Simulation summary

Compound, Space group, System, Theory, Remark, Result, experiment
Fm-3m SrO(100) on F-43m ZnS(110), -, -, r2SCAN+rVV10, -, work of separation 0.746 J/m²; shortest distance across 1.97 Å; interface dipole -2.34 eV, -
tetragonal Ni-Cu-Zn compound NiCu4Zn5, "P4/mmm, no. 123", -, r2SCAN meta-GGA, -, states at the Fermi level per eV per atom of its element (Ni 3d) 0.80; states at the Fermi level per eV per atom of its element (Cu 3d) 0.069; states at the Fermi level per eV per atom of its element (Zn 3d) 0.008, -
orpiment (As2S3), "P2_1/c, no. 14", -, r2SCAN+rVV10, -, energy above hull 0.0 meV/atom; cohesive energy 3.24 eV/atom; density 3.46 g/cm³, "density 3.49 g/cm³ (orpiment, specific gravity); As2S3 (phase not stated): cohesive energy 3.32 eV per atom (heats of formation)"
rhombohedral sodium lead scandium oxide NaPb2ScO6, "R3, no. 146", -, r2SCAN meta-GGA, -, quadrupole coupling size (Sc) 10.4 MHz; highest NQR line (Sc) 2.23 MHz, -
cubic Zn4B6O12S, "I-43m, no. 217", -, r2SCAN meta-GGA, signs depend on the cell's orientation, Pockels coefficient (r41) 0.44 pm/V, -
rutile-type RuO2 (110) with an orthorhombic CaTi2O4 (001) overlayer, -, -, r2SCAN+rVV10, -, work of separation 2.22 J/m²; shortest distance across 2.18 Å; contact potential -3.01 eV, -
orthorhombic cesium telluride Cs2Te3, "Immm, no. 71", "tellurium-site selenium (4-fold site), site fraction 1/21", DFT-LDA, "doubtful: the cells may differ in a second way, such as a distortion that only some of them made, so their differences needn't come from the stated change", calculated widest gap near the Fermi level 0.559 eV; calculated gap between filled and empty levels 0.559 eV, -
CaRhIn, Pnma, -, r2SCAN meta-GGA, -, "electrons per atom (filled shells, Rh 4d) 8.7; band centre from the Fermi level (filled shells, Rh 4d) -1.90 eV; electrons per atom (filled shells, In 5s) 1.3; band centre from the Fermi level (filled shells, In 5s) -5.82 eV; electrons per atom (filled shells, In 5p) 2.3; band centre from the Fermi level (filled shells, In 5p) -2.56 eV", -
trigonal Mn2OSe, "P3m1, no. 156", under 1 GPa, DFT (PBEsol), -, density of states within about 0.2 eV of the Fermi level 0.610 states/eV per atom; mean Fermi velocity 2.146 10⁵ m/s; spin polarisation near the Fermi level 30.68 %; largest spin moment on one atom 2.312 μB, -
trigonal Zr-Co-In compound Zr3Co2In3, "P31m, no. 157", "neutral indium vacancy, 24-atom supercell, referenced to the pure elements", DFT (PBEsol), -, formation energy 2.42 eV, -
MoRu2Zn, P4/mmm, -, r2SCAN meta-GGA, -, interband ε2 (3 eV) 29; interband ε2 (5 eV) 10, -
triclinic Hg3GeO4, "P1, no. 1", -, r2SCAN+rVV10, -, volume 17.1 Å³ per atom, -
monoclinic rubidium silver telluride RbAg3Te2, "C2/m, no. 12", -, r2SCAN+rVV10, -, volume 28.2 Å³ per atom, volume 28.47 Å³/atom (diffraction)
hexagonal Mg-Cu compound Mg4Cu3, "P6/mmm, no. 191", -, r2SCAN meta-GGA, -, bulk modulus 71 GPa, -
chalcopyrite CuBSe2, "I-42d, no. 122", -4.5% isotropic strain within the (100) plane, r2SCAN meta-GGA, -, volume 16.1 Å³ per atom, -
monoclinic copper niobium oxide CuNbO3, "P2_1/c, no. 14", "copper vacancy, under the most favorable growth conditions for the defect", r2SCAN with HSE06 band edges, further charges may be stable, formation energy with Fermi level in mid gap -0.21 eV, -
ScAuGe, P-6m2, -, r2SCAN meta-GGA, -, states at the Fermi level 0.13 per eV per atom, -
rhombohedral cesium iron fluoride CsFeF6, "R-3, no. 148", -, vdW-DF-cx, doubtful: it includes the strain energy of another functional's geometry, formation energy -2.40 eV per atom, -
hexagonal Li2Fe3SbO8, "P6_3mc, no. 186", -, HSE06 hybrid DFT, -, calculated least direct gap 3.00 eV; calculated band gap with spin-orbit coupling 3.00 eV, -
CaIrO3-type MgGeO3, -, -, r2SCAN with HSE06 band edges, -, p type limit above valence band 1.26 eV; n type limit below conduction band 1.09 eV, -
monoclinic Sr-Rh-Ag compound Sr3RhAg, "P2_1/c, no. 14", -, r2SCAN meta-GGA, -, mean Bader charge (Sr) 1.17 e; mean Bader charge (Rh) -2.02 e; mean Bader charge (Ag) -1.49 e, -
SrAlTaO5, C2/c, -, "r2SCAN with the gap of HSE06, with independent particles", -, highest principal long-wave refractive index 1.88; energy of the single oscillator that stands for its dispersion 9.6 eV, -
orthorhombic GaAlB2P4, "Amm2, no. 38", -, r2SCAN meta-GGA, -, volume 15.8 Å³ per atom, -
monoclinic Sr-Pd-In compound Sr2Pd2In, "C2/c, no. 15", -, r2SCAN meta-GGA, -, mean phonon frequency (Sr) 101 cm-1; mean phonon frequency (Pd) 95 cm-1; mean phonon frequency (In) 108 cm-1, -